Computed values

Crystal	Space group	System	Functional	Volume [Å^3/atom]	lab value
AuNO2F6	P2/m	at 1 GPa	PBEsol+D3(BJ)	12.1	-
SrNi2Si	R-3m	-	r²SCAN	18.3	-
hexagonal Nd2Zn6Ge3	#189	-	r²SCAN	18.6	volume = 18.75 Å³/atom (diffraction)
SrLu2O4	Fd-3m	-	GGA-PBEsol	15.6	-